Calculated properties

r2SCAN+rVV10 predicts that LiTlO2 [R-3m] has an energy of formation of -1.3 eV per atom.

rev-vdW-DF2 gives Ta2ReS6 [No. 8] an energy of formation of -1.0 eV per atom.

DFT (r2SCAN) gives SrZnOSe [No. 186] an energy of formation of -2.0 eV per atom.

r2SCAN+U gives La2FeO5 [No. 11] an energy of formation of -2.9 eV per atom.

DFT (r2SCAN) gives LiMgIrAl [No. 166] an energy of formation of -0.6 eV per atom.

DFT (PBE) predicts that Bi3O3ClF2 [No. 129] has an energy of formation of -1.6 eV per atom.

AM05 predicts that TaMo2 [No. 164] has an energy of formation of -0.1 eV per atom.

DFT (r2SCAN) gives TiGa3 [No. 123] an energy of formation of -0.1 eV per atom.

optB86b-vdW gives nitryl chloride (NO2Cl) [No. 4] an energy of formation of -0.3 eV per atom.

DFT (r2SCAN) predicts that Lu6Co23 [No. 225] has an energy of formation of -0.2 eV per atom.

r2SCAN+U predicts that YFe2O4 [No. 166] has an energy of formation of -2.4 eV per atom.

hybrid DFT (HSE06) gives ilmenite-type zinc metasilicate an energy of formation of -2.3 eV per atom. As measured, ZnSiO3 (phase not stated) has a formation enthalpy of -294.6 kcal/mol (298 K).

hybrid DFT (HSE06) predicts that LiAgTe [No. 216] has an energy of formation of -0.7 eV per atom.

DFT (r2SCAN) gives BiCuO3 [R3c] an energy of formation of -0.9 eV per atom.

DFT (PBEsol) predicts that rock-salt MgSe [Fm-3m] has an energy of formation of -1.3 eV per atom. Experimentally, MgSe (Fm-3m) has a formation enthalpy of -293 kJ/mol (powder, tabulated experimental enthalpy).

r2SCAN+rVV10 predicts that La3H7 [No. 164] has an energy of formation of -0.7 eV per atom.

DFT (PBE) gives Li2Ce2Cu8Al7 [No. 12] an energy of formation of -0.3 eV per atom.

r2SCAN+rVV10 predicts that Na2ScInBr6 [No. 36] has an energy of formation of -1.6 eV per atom.

DFT (r2SCAN) gives Mg6CoGe2H6 [No. 71] an energy of formation of -0.3 eV per atom.

r2SCAN+rVV10 gives CaIn2Te2I2 [P3m1] an energy of formation of -1.0 eV per atom.

DFT (r2SCAN) predicts that sodium hexafluorophosphate (NaPF6) [No. 225] has an energy of formation of -3.0 eV per atom.

DFT (r2SCAN) predicts that MgPt2Ga [No. 139] has an energy of formation of -0.8 eV per atom.

DFT (r2SCAN) predicts that Co2ZrGe [Fm-3m] has an energy of formation of -0.4 eV per atom.

DFT (r2SCAN) predicts that WMoCSi [No. 156] has an energy of formation of 0.0 eV per atom.

r2SCAN+rVV10 gives copper monoselenide (CuSe) [No. 216] an energy of formation of -0.2 eV per atom. In the lab, CuSe (α, P63/mmc) shows a formation enthalpy of -39.5 kJ/mol (298.15 K, direct synthesis calorimetry).

DFT (r2SCAN) predicts that Fe6Zn2C [No. 123] has an energy of formation of 0.1 eV per atom.

DFT (r2SCAN) predicts that EuPdCu4 [No. 187] has an energy of formation of -0.2 eV per atom.

DFT (r2SCAN) gives TbRe2SiC [No. 63] an energy of formation of -0.6 eV per atom.

DFT (PBE) predicts that TlMnZrF7 [No. 63] has an energy of formation of -3.0 eV per atom.

DFT (PBEsol) gives CsCl-type TiRu an energy of formation of -0.8 eV per atom. In the lab, TiRu (Pm-3m) shows a formation enthalpy of -154 kJ/mol, or -0.798 eV per atom (by calorimetry).

r2SCAN+rVV10 gives LiMnP [No. 129] an energy of formation of -0.8 eV per atom.

SevenNet-0 (machine-learned potential) predicts that L12 ScPd3 [Pm-3m] has an energy of formation of -0.9 eV per atom.